Researchers measured PdBr2 (C2/c, Z = 4, diffraction) and found that its unit cell volume is 328.7 Å³. Researchers measured CuHo3GeS7 (hexagonal, P63, Z = 2) and found that its unit cell volume is 477.8 Å³. When SrMn5S6O24 (P-3, 108 atoms per cell, diffraction) is measured, the unit cell volume is 1370 Å³. When CoF2 (rutile, P42/mnm, 6 atoms per cell) is measured, the unit cell volume is 70.25 Å³. When Tl5Te3 (tetragonal, I4/mcm, Z = 4, 298 K) is measured, the unit cell volume is 1005 Å³. When CaFeSbAs2O7 (I41/a, 192 atoms per cell, diffraction) is measured, the unit cell volume is 2790 Å³. Researchers measured ThOs4As12 (filled skutterudite, Im-3, 34 atoms per cell) and found that its unit cell volume is 618.1 Å³. Researchers measured PrRhO3 (Pnma, Z = 4, 294 K, diffraction) and found that its unit cell volume is 242.6 Å³. When SrS (rock salt, Fm-3m, Z = 4) is measured, the unit cell volume is 217.1 Å³. Researchers measured CuH3C5SNCl (P21/c, 48 atoms per cell, 293 K, diffraction) and found that its unit cell volume is 600.1 Å³. Researchers measured BaGd2NiO5 (Immm, 18 atoms per cell, diffraction) and found that its unit cell volume is 253.3 Å³. Researchers measured AlCuO2 (P63/mmc, 8 atoms per cell, diffraction) and found that its unit cell volume is 79.88 Å³. Researchers measured SrSnO3 (Pnma, Z = 4, diffraction) and found that its unit cell volume is 261.4 Å³. When NdCu3(RuO3)4 (Im-3, Z = 2, 175 K, neutron powder diffraction) is measured, the unit cell volume is 414.4 Å³. Researchers measured Rb3Ge4Au (Pmmn, Z = 2, diffraction) and found that its unit cell volume is 522.9 Å³. Researchers measured H8PtC6N2Cl2 (P2/c, Z = 2, 296 K, diffraction) and found that its unit cell volume is 442.9 Å³. Researchers measured YAl3 (BaPb3 type, R-3m, hexagonal axes, 36 atoms per cell, single crystal, X-ray diffraction) and found that its unit cell volume is 706.1 Å³. Researchers measured Sc6WO12 (R-3, hexagonal axes, Z = 3, diffraction) and found that its unit cell volume is 664.8 Å³. When Mn6AgP7O24 (P21/m, 76 atoms per cell, diffraction) is measured, the unit cell volume is 928 Å³. Researchers measured Ba6Na2Cr2Ru2O17 (P63/mmc, 58 atoms per cell, diffraction) and found that its unit cell volume is 873 Å³. Researchers measured PPb2IO7 (P21/c, 44 atoms per cell, 293 K, diffraction) and found that its unit cell volume is 660.6 Å³. Researchers measured NdPd2Si2 (I4/mmm, Z = 2, powder, diffraction) and found that its unit cell volume is 174.7 Å³. When Ti2Rh6B (Fm-3m, 36 atoms per cell, 298 K) is measured, the unit cell volume is 478 Å³. Researchers measured Cs3V2Cl9 (hexagonal, K3W2Cl9-related, P63/mmc, 28 atoms per cell) and found that its unit cell volume is 814.4 Å³.